DFT results

r2SCAN+U gives Cu₃NiO₆ (Cmmm, orthorhombic) an energy above hull of 88 meV/atom, a states at Fermi level of 0.18 per eV per atom, an unenhanced Sommerfeld coefficient of 4.3 mJ/(mol K²) and a density of 5.87 g/cm³.
r2SCAN predicts that WNi6Au (P4/mmm) has an energy above hull of 37 meV/atom, a cohesive energy of 4.91 eV/atom, a states at Fermi level of 0.38 per eV per atom, an unenhanced Sommerfeld coefficient of 7.12 mJ/(mol K²) and a density of 12.79 g/cm³.
r2SCAN+U+rVV10 gives NaMnI₄ (C2/m, monoclinic) an energy above hull of 108 meV/atom, a states at Fermi level of 0.41 per eV per atom, an unenhanced Sommerfeld coefficient of 5.82 mJ/(mol K²), a density of 4.66 g/cm³ and a formation energy with spin-orbit coupling of -0.806 eV/atom.
r2SCAN predicts that Hf₅Fe₄Rh (P4/mmm, tetragonal) has an energy above hull of 45 meV/atom, a cohesive energy of 5.89 eV/atom, a states at Fermi level of 0.38 per eV per atom, an unenhanced Sommerfeld coefficient of 9.0 mJ/(mol K²), a density of 12.77 g/cm³ and a formation energy with spin-orbit coupling of -0.312 eV/atom.
r2SCAN predicts that ScFeGeH (P4/nmm) has an energy above hull of 0.0 meV/atom, a cohesive energy of 4.28 eV/atom, a states at Fermi level of 0.34 per eV per atom, an unenhanced Sommerfeld coefficient of 3.24 mJ/(mol K²) and a density of 5.74 g/cm³.
r2SCAN predicts that Ba₄YCo₃O₁₂ (C2/m, monoclinic) has an energy above hull of 5 meV/atom, a cohesive energy of 5.35 eV/atom, a states at Fermi level of 0.29 per eV per atom, an unenhanced Sommerfeld coefficient of 13.4 mJ/(mol K²) and a density of 6.21 g/cm³.
r2SCAN predicts that Mg2TaNbN4 (P2/m) has an energy above hull of 105 meV/atom, a cohesive energy of 5.87 eV/atom, a states at Fermi level of 0.28 per eV per atom, an unenhanced Sommerfeld coefficient of 5.28 mJ/(mol K²), a density of 7.55 g/cm³ and a formation energy with spin-orbit coupling of -1.248 eV/atom.
r2SCAN predicts that BaMgSn3 (I-4m2) has an energy above hull of 62 meV/atom, a cohesive energy of 3.14 eV/atom, a states at Fermi level of 0.25 per eV per atom, an unenhanced Sommerfeld coefficient of 3.00 mJ/(mol K²), a density of 5.47 g/cm³ and a formation energy with spin-orbit coupling of -0.437 eV/atom.
r2SCAN gives Sc₂ZrPt₃ (Cmmm, orthorhombic) an energy above hull of 90 meV/atom, a cohesive energy of 6.32 eV/atom, a states at Fermi level of 0.73 per eV per atom, an unenhanced Sommerfeld coefficient of 10.26 mJ/(mol K²), a density of 11.72 g/cm³ and a formation energy with spin-orbit coupling of -1.167 eV/atom.
r2SCAN gives La₂Au₄GeSi₃ (P4̄m2, tetragonal) an energy above hull of 20 meV/atom, a cohesive energy of 4.61 eV/atom, a states at Fermi level of 0.29 per eV per atom, an unenhanced Sommerfeld coefficient of 6.9 mJ/(mol K²), a density of 10.11 g/cm³ and a formation energy with spin-orbit coupling of -0.693 eV/atom.
r2SCAN gives CeIrGe₃ (I4mm, tetragonal) an energy above hull of 0.0 meV/atom, a cohesive energy of 5.28 eV/atom, a states at Fermi level of 0.28 per eV per atom, an unenhanced Sommerfeld coefficient of 3.35 mJ/(mol K²), a density of 9.30 g/cm³ and a formation energy with spin-orbit coupling of -0.725 eV/atom. Experiment gives it a Sommerfeld coefficient of 80 mJ/(mol K²) (BaNiSn3 type).
r2SCAN gives Co₈Rh (I4/mmm, tetragonal) an energy above hull of 16 meV/atom, a cohesive energy of 4.80 eV/atom, a states at Fermi level of 0.72 per eV per atom, an unenhanced Sommerfeld coefficient of 15.21 mJ/(mol K²) and a density of 9.39 g/cm³.
r2SCAN gives CaVO₃ (R3̄c, rhombohedral) an energy above hull of 8 meV/atom, a cohesive energy of 6.07 eV/atom, a states at Fermi level of 0.30 per eV per atom, an unenhanced Sommerfeld coefficient of 3.50 mJ/(mol K²) and a density of 4.32 g/cm³. Experiment gives CaVO3 (Pnma) a Sommerfeld coefficient of 9.25 mJ/(mol K²) (below 20 K, by heat-pulse calorimetry, on a polycrystal). Experiment gives CaVO3 (perovskite type, Pnma) a density of 4.291 g/cm³ (X-ray cell volume).
r2SCAN gives Ce2Co3Ge5 (Ibam) an energy above hull of 2 meV/atom, a cohesive energy of 4.69 eV/atom, a states at Fermi level of 0.67 per eV per atom, an unenhanced Sommerfeld coefficient of 15.7 mJ/(mol K²) and a density of 8.14 g/cm³.
r2SCAN gives ZrCuAg2 (Pmm2) an energy above hull of 102 meV/atom, a cohesive energy of 3.83 eV/atom, a states at Fermi level of 0.46 per eV per atom, an unenhanced Sommerfeld coefficient of 4.28 mJ/(mol K²) and a density of 8.94 g/cm³.
r2SCAN+U predicts that Mo₂O₄(PO₄) (P2₁2₁2₁, orthorhombic) has an energy above hull of 22 meV/atom, a states at Fermi level of 0.07 per eV per atom, an unenhanced Sommerfeld coefficient of 1.8 mJ/(mol K²) and a density of 3.87 g/cm³.
r2SCAN+rVV10 predicts that SrCuBi₂ (P4/nmm, tetragonal) has an energy above hull of 86 meV/atom, a cohesive energy of 3.25 eV/atom, a states at Fermi level of 0.44 per eV per atom, an unenhanced Sommerfeld coefficient of 4.16 mJ/(mol K²), a density of 8.56 g/cm³ and a formation energy with spin-orbit coupling of -0.472 eV/atom.
r2SCAN predicts that LaAgIn₂ (Cmcm, orthorhombic) has an energy above hull of 1 meV/atom, a cohesive energy of 3.41 eV/atom, a states at Fermi level of 0.52 per eV per atom, an unenhanced Sommerfeld coefficient of 4.88 mJ/(mol K²) and a density of 7.86 g/cm³.
r2SCAN gives NiPd3Sb2 (Cmc21) an energy above hull of 30 meV/atom, a cohesive energy of 4.03 eV/atom, a states at Fermi level of 0.26 per eV per atom, an unenhanced Sommerfeld coefficient of 3.72 mJ/(mol K²), a density of 10.22 g/cm³ and a formation energy with spin-orbit coupling of -0.346 eV/atom.
r2SCAN gives FeRhPd₆ (P4/mmm, tetragonal) an energy above hull of 68 meV/atom, a cohesive energy of 4.38 eV/atom, a states at Fermi level of 0.94 per eV per atom, an unenhanced Sommerfeld coefficient of 17.76 mJ/(mol K²) and a density of 11.35 g/cm³.
r2SCAN+rVV10 predicts that BaLaIr (R3̄m, rhombohedral) has an energy above hull of 109 meV/atom, a cohesive energy of 5.08 eV/atom, a states at Fermi level of 0.52 per eV per atom, an unenhanced Sommerfeld coefficient of 3.69 mJ/(mol K²), a density of 6.87 g/cm³ and a formation energy with spin-orbit coupling of -0.359 eV/atom.
r2SCAN predicts that MgCuAu₂ (Fm3̄m, cubic) has an energy above hull of 23 meV/atom, a cohesive energy of 3.45 eV/atom, a states at Fermi level of 0.27 per eV per atom, an unenhanced Sommerfeld coefficient of 2.56 mJ/(mol K²), a density of 12.65 g/cm³ and a formation energy with spin-orbit coupling of -0.340 eV/atom.
r2SCAN gives Y₄C₂Te (Cmcm, orthorhombic) an energy above hull of 26 meV/atom, a cohesive energy of 5.64 eV/atom, a states at Fermi level of 0.35 per eV per atom, an unenhanced Sommerfeld coefficient of 5.81 mJ/(mol K²), a density of 5.57 g/cm³ and a formation energy with spin-orbit coupling of -0.782 eV/atom.
r2SCAN gives Zn₅Ga₄ (I4/mmm, tetragonal) an energy above hull of 113 meV/atom, a cohesive energy of 1.97 eV/atom, a states at Fermi level of 0.35 per eV per atom, an unenhanced Sommerfeld coefficient of 7.47 mJ/(mol K²) and a density of 6.81 g/cm³.